Simulation summary

monoclinic Sr$_2$PtGe [P2$_1$/m], (001)-oriented surface, Sr-terminated, with Pt beneath / DFT (r2SCAN) / surface energy 0.72 J m-2
Sr2Pt4GaAl3 [P-4m2] / DFT (r2SCAN) / unit-cell edge length a 4.441 angstrom / unit-cell edge length c 10.02 angstrom
rhombohedral Sb$_2$Te$_3$ [R$\bar{3}$c], uniaxial [1$\bar{1}$00] strain of +1% / DFT-PBEsol / V/N 34.6 Å³/atom; vs measured: unstrained Sb2Te3 (R-3m): volume = 31.24 Å³/atom (diffraction)
cubic ZrRuSe [F$\bar{4}$3m] / SCAN+rVV10 / V/N 18.5 Å³/atom
VO3 [C2/m] / r2SCAN+rVV10 (remark: without LO-TO splitting) / highest optical phonon frequency at Γ 1605 cm⁻¹
monoclinic RbICl$_6$ [C2/c] / hybrid DFT (HSE06) / computed band gap E$_g$ 2.87 eV
orthorhombic Hf$_2$TiIrAu$_2$Al$_3$ [Amm2] / DFT (r2SCAN) / shear modulus μ 72.1 GPa / Young's modulus E 188 GPa / Poisson ratio 0.30 / volumetric mass density 11.4 g/cc / bulk modulus B 158 GPa / elastic anisotropy index Aᵁ 0.44
monoclinic LiRh(SO$_4$)$_2$ [C2/m] / DFT (r2SCAN) / formation energy per atom -1.46 eV per atom
cubic TaNbZn$_4$ [F$\bar{4}$3m] / DFT (r2SCAN) / optical dielectric constant (real part, 633 nm) 1.4 / imaginary relative permittivity (2nk) at 633 nm 19
orthorhombic MnVCrWO$_8$ [Cmm2] / SevenNet-l3i5 (machine-learned potential) / enthalpy of mixing ΔH$_{mix}$ from the Cmmm end members MnCr$_2$WO$_8$ and MnV$_2$WO$_8$ -10.91 meV per atom
tetragonal La$_2$Rh$_3$AgSn$_4$ [P$\bar{4}$m2] / DFT (r2SCAN) / average Bader charge of La 1.59 e / average Bader charge of Rh -1.07 e / average Bader charge of Ag -0.46 e / average Bader charge of Sn 0.12 e
rock-salt TiC [Fm-3m], at 300 K / DFT (r2SCAN) / median mean free path of heat-carrying phonons 66 nm / thermal-conductivity-weighted median phonon group velocity 5.2 km s⁻¹ / median τ$_{ph}$ (heat carriers) 12 ps